Simulation summary

DFT-r2SCAN predicts that ordered Hf0.5Ti0.5Tc (Fm-3m) has a volume of 16 Å³/atom.
PET-MAD-S 1.6 (machine-learned potential) predicts that CaPtF (R-3m) has a volume of 19 Å³/atom.
DFT-r2SCAN predicts that TaNb2Sn (P4/mmm) has a volume of 19 Å³/atom.
MACE-MPA-0 (machine-learned potential) gives LaNi2PC (Cmcm) a volume of 14 Å³/atom.
r2SCAN+rVV10 predicts that ScHf4N5 (R-3m) has a volume of 11 Å³/atom.
PET-OMat-S (machine-learned potential) gives B20 RuGe (P213) (+1% uniaxial strain along [111]) a volume of 15 Å³/atom.
DFT-r2SCAN predicts that a randomly mixed alloy of Fe2.25Ni0.75P (I-4) has a volume of 11 Å³/atom.
r2SCAN+rVV10 predicts that Ba2CaRh (Immm) has a volume of 42 Å³/atom.
DFT-PBEsol predicts that TiSi3C4 (Cm) has a volume of 11 Å³/atom.
GFN1-xTB (tight binding) predicts that ordered Ga0.25Al0.75P0.75Sb0.25 (Cm) (under uniaxial strain of -2% in the [010] direction) has a volume of 22 Å³/atom.
DFT-r2SCAN gives lithium strontium hexafluoroaluminate (P21/c) a volume of 12 Å³/atom.
PET-OMat-S (machine-learned potential) gives ordered Ca2Sb0.5As0.5 (P4/mmm) a volume of 31 Å³/atom.
DFT-r2SCAN predicts that La4Pt2Cu5 (P2/m) has a volume of 22 Å³/atom.
GFN1-xTB (tight binding) gives GaAs (P63/mmc) a volume of 20 Å³/atom. Measurements on GaAs (F-43m) find a volume of 22.59 Å³/atom (diffraction).
r2SCAN+rVV10 gives Rb2LaCeTe4 (P2/m) a volume of 40 Å³/atom.
DFT-r2SCAN predicts that ruthenium monoboride (I41md) has a volume of 10 Å³/atom.
DFT-r2SCAN predicts that SrMgZnGa2 (I-4m2) has a volume of 22 Å³/atom.
DFT-r2SCAN predicts that MgCdCu3Sn (P63mc) has a volume of 16 Å³/atom.
DFT-r2SCAN predicts that CaSc3Ni8 (R3m) has a volume of 14 Å³/atom.
DFT-r2SCAN gives Ca4La (R-3m) a volume of 42 Å³/atom.
DFT-PBEsol predicts that HfRhAl (Pnma) has a volume of 17 Å³/atom.
r2SCAN+rVV10 predicts that Y2PtP2S (Pm) has a volume of 19 Å³/atom.
DFT-r2SCAN predicts that InNb4O5F (P4/mmm) has a volume of 13 Å³/atom.
DFT-r2SCAN predicts that Zr3Al3N (Fd-3m) has a volume of 16 Å³/atom.
DFT-r2SCAN gives Sr3Cu8Sn4 (P63mc) a volume of 20 Å³/atom.
DFT-r2SCAN predicts that TbIrGe (Pnma) has a volume of 19 Å³/atom.
PET-OMat-S (machine-learned potential) predicts that In5GaAs3Sb3 (Pmm2) ((100)-plane biaxial strain: -0.75%) has a volume of 32 Å³/atom.
DFT-r2SCAN predicts that Ga3BN4 (P-43m) has a volume of 10 Å³/atom.
DFT-r2SCAN gives Pb2NiUS5 (Cmc21) a volume of 24 Å³/atom.
DFT-r2SCAN predicts that Y3Co2Al3 (Pnma) has a volume of 20 Å³/atom.
DFT (LDA) gives ε-Ag3Sn a volume of 18 Å³/atom. Measurements on Ag3Sn (Pmmn) find a volume of 18.49 Å³/atom (diffraction).
DFT-r2SCAN predicts that Co2Pd9Cu (P4/mmm) has a volume of 14 Å³/atom.